compound; space group; system; functional; result; expt.
monoclinic rubidium nickel manganese oxide Rb₄NiMn₂O₆; C2/m; -; PBE+U; "unit-cell parameter a 9.723 Å; cell length b 6.474 Å; lattice constant c 8.207 Å; angle between the a and c axes of the conventional cell 92.00 °"; -
monoclinic NiCuGe₃O₈; Cm; under biaxial strain of -1.5% in the (100) plane; HSE; "unit-cell parameter a 9.849 Å; cell length b 5.573 Å; lattice constant c 4.843 Å; volumetric mass density 5.943 g/cm^3; average nearest-neighbor distance 1.871 Å; shortest O nearest-neighbour distance 1.810 Å"; -
zinc-blende AlAs; F-43m; -; vdW-DF3-opt2; unit-cell parameter a 5.696 Å; a = 5.661 Å (zincblende, 298 K)
rhombohedral zirconium tantalum sulfide Zr₃TaS₈; R3̄m; -; r²SCAN+D3(BJ); "unit-cell parameter a 7.180 Å; lattice constant c 17.88 Å"; -
monoclinic ZrHfSeO₅; Pm; [010] axis strained uniaxially by -1.5%; HSE06+D3; "unit-cell parameter a 4.057 Å; cell length b 3.225 Å; lattice constant c 8.193 Å; volumetric mass density 6.668 g/cm^3; average nearest-neighbor distance 1.907 Å; shortest Hf nearest-neighbour distance 2.126 Å"; -
orthorhombic intermetallic ZrPdZnIn; Imm2; -; r²SCAN; "unit-cell parameter a 4.642 Å; cell length b 4.643 Å; lattice constant c 6.592 Å; volumetric mass density 8.833 g/cm^3; average nearest-neighbor distance 2.846 Å; average bond length from Pd to its 8 closest atoms 2.847 Å"; -
chalcocyanite (CuSO₄); -; -; GGA-PBEsol; "unit-cell parameter a 8.356 Å; lattice constant c 4.918 Å"; a = 8.396, b = 6.676, c = 4.827 Å (single crystal, 100 K, single-crystal X-ray diffraction, on the paper's own axes)
hexagonal Er; P6₃/mmc; -; RPBE; "unit-cell parameter a 3.632 Å; lattice constant c 5.644 Å"; a = 3.539, c = 5.601 Å (hcp, 293 K)
triclinic Zr₆Hf₂CN₇; P1̄; Ti_Zr center (site 3 of 3), 1 out of 12; r²SCAN; "unit-cell parameter a 3.229 Å; cell length b 7.224 Å; lattice constant c 8.556 Å; average bond length at the dopant site (6 nearest neighbors) 2.247 Å; volumetric strain based on volume per atom -1.143 %"; -
monoclinic C₂₉H₂₃OP; Cc; at a pressure of 1 GPa; rVV10; "unit-cell parameter a 15.40 Å; cell length b 9.354 Å; lattice constant c 14.81 Å; volumetric mass density 1.368 g/cm^3; average nearest-neighbor distance 1.149 Å; shortest O nearest-neighbour distance 1.512 Å"; C29H23OP (Cc): a = 15.88, b = 9.954, c = 15.133 Å (single crystal, 273 K, single-crystal X-ray diffraction, on the paper's own axes)
SiGe; Pmma; +3% biaxial strain in the (010) plane; r²SCAN; "unit-cell parameter a 4.039 Å; cell length b 3.882 Å; lattice constant c 5.710 Å; volumetric mass density 3.736 g/cm^3; average nearest-neighbor distance 2.422 Å; shortest Si nearest-neighbour distance 2.422 Å"; -
trigonal Zn₆Hg₂S₅Se₃; P3m1; P_S center (site 4 of 5), 1 out of 15; r²SCAN; "unit-cell parameter a 3.932 Å; lattice constant c 26.52 Å; average bond length at the dopant site (4 nearest neighbors) 2.314 Å; volumetric strain based on volume per atom -0.072 %"; -
orthorhombic intermetallic ZrNbCu₂Sn₄; Cmm2; P4mm ordering; r²SCAN; "unit-cell parameter a 5.780 Å; cell length b 5.786 Å; lattice constant c 9.264 Å; volumetric mass density 8.426 g/cm^3; average nearest-neighbor distance 2.772 Å"; -
beta-SrCN2; R-3m; -; LAK; "unit-cell parameter a 3.988 Å; lattice constant c 15.173 Å"; a = 3.973, c = 15.028 Å (293 K, diffraction)
tetragonal InPS₄; I4̄; -; HSEsol; "unit-cell parameter a 5.678 Å; lattice constant c 8.938 Å"; a = 5.623, c = 9.058 Å (diffraction)
Zr5TiC6; P-1; -; r²SCAN; "unit-cell parameter a 3.294 Å; cell length b 6.584 Å; lattice constant c 7.361 Å"; -
ThHg3; P63/mmc; Au substituting for Hg, 1 in 18; r²SCAN; "unit-cell parameter a 6.783 Å; lattice constant c 4.947 Å; average bond length at the dopant site (12 nearest neighbors) 3.250 Å; volumetric strain based on volume per atom -0.623 %"; -
cubic VSr₂GeO₆; Fm3̄m; -; r²SCAN; "unit-cell parameter a 7.668 Å; volumetric mass density 5.817 g/cm^3; average nearest-neighbor distance 2.063 Å; shortest O nearest-neighbour distance 1.896 Å; distance from oxygen to the furthest atom in its first coordination sphere 1.938 Å"; -
monoclinic WMoTa₂Si₂C₆; Cm; under biaxial strain of +2.4% in the (001) plane; r²SCAN; "unit-cell parameter a 18.20 Å; cell length b 3.262 Å; lattice constant c 5.455 Å; volumetric mass density 8.391 g/cm^3; average nearest-neighbor distance 1.994 Å; shortest Mo nearest-neighbour distance 2.054 Å"; -
schreibersite (Fe₃P); -; -; rVV10; "unit-cell parameter a 9.079 Å; lattice constant c 4.386 Å"; a = 9.09, c = 4.446 Å (Fe3P type)
tetragonal Al₂Ni₂PtCoMn₂; P4̄m2; Mo_Mn center, 1 out of 8; GGA-PBEsol; "unit-cell parameter a 3.837 Å; lattice constant c 6.688 Å; average bond length at the dopant site (12 nearest neighbors) 2.619 Å; volumetric strain based on volume per atom 0.797 %"; -
La2Fe2CoPtB4; C222; +1.5% uniaxial strain along [001]; r²SCAN; "unit-cell parameter a 5.241 Å; cell length b 10.17 Å; lattice constant c 5.334 Å; volumetric mass density 8.026 g/cm^3; average nearest-neighbor distance 2.209 Å; shortest B nearest-neighbour distance 1.942 Å"; -
orthorhombic BaGa₂SiIn; Fmm2; -; GGA-PBEsol; "unit-cell parameter a 6.662 Å; cell length b 6.681 Å; lattice constant c 10.42 Å; volumetric mass density 6.013 g/cm^3; average nearest-neighbor distance 2.781 Å; average bond length from Ga to its 4 closest atoms 2.685 Å"; -
wurtzite CdS; -; -; r²SCAN-L; "unit-cell parameter a 4.175 Å; lattice constant c 6.774 Å"; a = 4.14, c = 6.71 Å (hexagonal)
Ga3B4P7; I-4m2; Al substituting for B (site 1 of 2), 25% Al; HSE; "unit-cell parameter a 3.535 Å; lattice constant c 36.50 Å; average bond length at the dopant site (4 nearest neighbors) 2.302 Å; volumetric strain based on volume per atom 8.618 %"; -
rhombohedral ZnMg₄S₃Se₂; R3m; under biaxial strain of +1% in the (0001) plane; r²SCAN; "unit-cell parameter a 4.084 Å; lattice constant c 49.22 Å; volumetric mass density 2.920 g/cm^3; average nearest-neighbor distance 2.448 Å; shortest S nearest-neighbour distance 2.338 Å; distance from sulfur to the furthest atom in its first coordination sphere 2.479 Å"; -
cubic intermetallic FeCo₂Zn; Fm3̄m; -; GGA-PBEsol; "unit-cell parameter a 5.608 Å; volumetric mass density 9.005 g/cm^3; average nearest-neighbor distance 2.428 Å; average bond length from Zn to its 8 closest atoms 2.428 Å"; -
tetragonal CuBaSF; P4/nmm; -; vdW-DF-cx; "unit-cell parameter a 4.060 Å; lattice constant c 8.949 Å"; a = 4.123, c = 9.033 Å
cubic nickel germanide NiGe; P2₁3; [111] axis strained uniaxially by -1%; r²SCAN; "unit-cell parameter a 4.666 Å; volumetric mass density 8.588 g/cm^3; average nearest-neighbor distance 2.427 Å; shortest Ni nearest-neighbour distance 2.409 Å; distance from nickel to the furthest atom in its first coordination sphere 2.898 Å; average lateral strain 0.346 %"; -
rhombohedral tantalum sulfide TaS₂; R3m; at a pressure of 6 GPa; r²SCAN+D3(BJ); "unit-cell parameter a 3.266 Å; lattice constant c 17.20 Å; volumetric mass density 7.681 g/cm^3; average nearest-neighbor distance 2.442 Å; ⟨d_NN⟩ (S site, 3-fold coordination) 2.443 Å"; "TaS2 (3-layer polytype, R3m) at ambient pressure: a = 3.32, c = 17.94 Å (powder X-ray diffraction); TaS2 (hexagonal) at ambient pressure: density 6.86 g/cm³ (298 K)"
BaSr2NiO4; C2/c; at 7.5 GPa; HSE; "unit-cell parameter a 11.19 Å; cell length b 7.488 Å; lattice constant c 6.562 Å; volumetric mass density 5.910 g/cm^3; average nearest-neighbor distance 2.171 Å; shortest Sr nearest-neighbour distance 2.519 Å"; -
tetragonal intermetallic Co₂NiAg; I4/mmm; -; GGA-PBEsol; "unit-cell parameter a 3.574 Å; lattice constant c 7.512 Å"; -